Calculated properties

At the DFT-r2SCAN level, Re3N in P-6m2, hexagonal (remark: without LO-TO splitting) shows a top zone-centre optical mode of 524 cm⁻¹.
According to DFT-r2SCAN, Au3Na2KP2 in R-3m, rhombohedral (remark: without LO-TO splitting) has a top zone-centre optical mode of 358 cm⁻¹.
At the DFT-PBEsol level, 2H-zinc sulfide (biaxially strained by +3% in the (11-20) plane, cell otherwise fixed) (remark: without LO-TO splitting) shows a top zone-centre optical mode of 307 cm⁻¹. In the lab, unstrained ZnS (F-43m) shows a highest zone-centre phonon of 277.5 cm⁻¹ (16 K, Raman scattering).
At the DFT-r2SCAN level, WZnAl2 in I-4m2 (-1% biaxial strain in the (001) plane) (remark: without LO-TO splitting) shows a top zone-centre optical mode of 382 cm⁻¹.
According to DFT-r2SCAN, NaLiNb2Se4 in P-3m1 (remark: without LO-TO splitting) has a top zone-centre optical mode of 360 cm⁻¹.
According to r²SCAN+U, MnSrTeO6 in P312, trigonal (remark: without LO-TO splitting) has a top zone-centre optical mode of 699 cm⁻¹.